Calculated properties

Calculations on Hf1 Nb3 O6 (No. 148) with r²SCAN with spin–orbit coupling (remark: The undoped crystal's own electrons and holes change the coefficient by 10 μV/K or more up to 10¹⁸ per cm³ at 900 K, and the second set's often at heavier doping and lower temperature too. Those values hang on the gap, and on giving electrons and holes the same relaxation time. r2SCAN usually makes a gap too narrow. HSE06 gives these bands a gap of 2.00 eV) yield a undoped conductivity over relaxation time (a, 900 K) of 0.0043 ×10¹⁸ per Ω m s and a undoped conductivity over relaxation time (c, 900 K) of 0.0025 ×10¹⁸ per Ω m s.
With r²SCAN, we obtain for Lu1 Ni1 Sn1 (No. 62) a density of 10.16 g/cm³, an energy above competing phases of -47 meV/atom, a cohesive energy of 4.74 eV/atom and a states at Fermi level of 0.45 per eV per atom.
Calculations on Cr1 Ru1 V1 Zr1 (No. 99) with OFR2 yield a net magnetic moment of 0.15 μB per atom.
With B3LYP, we obtain for Fe5 O12 Y3 (No. 230) a net magnetic moment of 0.25 μB per atom. In the lab, Fe5 O12 Y3 (Ia-3d) shows a saturation moment per atom of 0.25 μB (garnet).
Calculations on C14H8Mn2N2O10 (No. 14) with r²SCAN+rVV10 yield an electron density of states mass of 7.4 m_e, an effective density of conduction states at 300 K of 5e+20 per cm³, a distance to the next conduction band of its spin of 0.00 eV, a hole density of states mass of 17 m_e, an effective density of valence states at 300 K of 1.8e+21 per cm³ and a distance to the next valence band of its spin of 0.00 eV.
With r²SCAN, we obtain for Ba3 O6 Y2 (No. 55) a bulk modulus of 82 GPa.
With GGA-PBEsol, we obtain for Au2 La3 Si4 (No. 12) (remark: without LO-TO splitting) a highest zone-center phonon frequency of 396 cm⁻¹.
With r²SCAN, we obtain for Mn1 Pd4 V1 (No. 47) a plasma frequency of 3.01 eV, a rms Fermi velocity of 2.90 ×10⁵ m/s, a resistivity times mean free path of 17.6 ×10⁻¹⁶ Ω m², a lowest plasma frequency of 2.16 eV, a highest plasma frequency of 3.51 eV and a resistivity times mean free path along best axis of 12.3 ×10⁻¹⁶ Ω m².
With PBEsol+DMFT at 600 K with a fixed double counting, paramagnetic, we obtain for Al1 Fe1 Ti1 (No. 62) (double counting: fixed, bands: pbesol, kelvin: 600) a paramagnet's gap by DMFT of 0.0 eV, a mass enhancement by DMFT of 2.60, an electronic heat capacity coefficient γ by DMFT, per formula unit of 37.9 mJ/(mol K²), a paramagnet's largest lasting local moment along one axis by DMFT of 1.30 μB and a largest instantaneous local moment along one axis by DMFT of 2.09 μB.
With r²SCAN+rVV10, we obtain for C2H6O (Pc) a nearest neighbours (H–O) of 0.99 Å and a nearest neighbours (C–H) of 1.09 Å.
Calculations on C2 Hf3 Te2 (No. 166) with r²SCAN+D4 yield a shear modulus of 35 GPa and a Young's modulus of 89 GPa.
With r²SCAN, we obtain for YAsO3 (R3m) a strongest infrared line of 587 cm-1, a strongest infrared line's intensity of 1997 km/mol, a total infrared intensity of 3409 km/mol and a highest polar longitudinal frequency of 749 cm-1.
With r²SCAN, we obtain for As1 Ba1 F1 Ir1 (No. 129) an absorption of a small sphere in water (400 to 700 nm) of 12 μm²/μm³ and an absorption of a small sphere in water (700 to 1350 nm) of 7.8 μm²/μm³.
Calculations on Cs2 Cu2 S4 U1 (No. 12) with r²SCAN+rVV10 yield an energy above hull of 0.0 meV/atom, a cohesive energy of 4.44 eV/atom, a density of 5.69 g/cm³ and a formation energy with spin-orbit coupling of -1.313 eV/atom.
With GFN1-xTB (tight binding), we obtain for C1 Ge1 (No. 166) (-1.5% biaxial strain in the (10-10) plane) an energy relative to the unstrained cell of 6.474 meV/atom and a mean in-plane stress, positive in tension of -5.501 GPa.
Calculations on InSnBi (I41md) with r²SCAN+rVV10, for the best-conducting or the mean polarisation (remark: above a zero of ε1 at 0.28 eV that is too damped to count) yield an energy of the lowest plasmon for the best-conducting or the mean polarisation of 12.05 eV.
With r²SCAN, we obtain for Ag10 Al2 Sr1 (No. 69) a plasma frequency of 5.10 eV, a rms Fermi velocity of 8.25 ×10⁵ m/s, a resistivity times mean free path of 16.3 ×10⁻¹⁶ Ω m², a lowest plasma frequency of 4.75 eV, a highest plasma frequency of 5.30 eV and a resistivity times mean free path along best axis of 15.2 ×10⁻¹⁶ Ω m².
With optB88-vdW, we obtain for Pt2ZnSi2 (C2/m) a density of states within about 0.2 eV of the Fermi level of 0.288 states/eV per atom.
With r²SCAN, we obtain for Cr1 Mo3 Nb4 (No. 123) a bulk modulus of 199 GPa.
Calculations on Al1 B6 Mg1 (No. 64) with r²SCAN yield an electronic permittivity by r2SCAN of 10.67.
Calculations on PbZrO3 (P4mm) with r²SCAN yield a distance to the next valence band of 0.70 eV.
With r²SCAN, we obtain for anti-NiAs-type NbN (remark: metallic, and in good metals electrons carry most of the heat) an electronic thermal conductivity by Wiedemann Franz at 300 K of 41 W/(m K), a bulk over shear modulus of 1.57, a longitudinal sound speed of 8.61 km/s, a transverse sound speed of 5.06 km/s, a mean sound speed of 5.61 km/s, a Debye temperature of 758 K and a minimum lattice thermal conductivity of 2.2 W/(m K). As measured, NbN (hexagonal epsilon-NbN, P63/mmc) has a longitudinal speed of sound of 8.77 km/s (ceramic, 300 K, ultrasonic interferometry) and a transverse speed of sound of 4.91 km/s (ceramic, 300 K, ultrasonic interferometry). As measured, NbN (phase not stated) has a Debye temperature of 309 K.
With GGA-PBEsol, we obtain for Al3 Co1 Ti2 (No. 166) (at 2 GPa) (remark: without LO-TO splitting) a highest zone-center phonon frequency of 557 cm⁻¹.
With r²SCAN with spin–orbit coupling, we obtain for mobile electrons in Br1 N1 Sr2 (No. 166) a Seebeck coefficient at 300 K (doping 1e+18 per cm³) of -527 μV/K, a Seebeck coefficient at 300 K (doping 1e+19 per cm³) of -330 μV/K, a Seebeck coefficient at 300 K (doping 1e+20 per cm³) of -150 μV/K and a Seebeck coefficient at 300 K (doping 1e+21 per cm³) of -43 μV/K.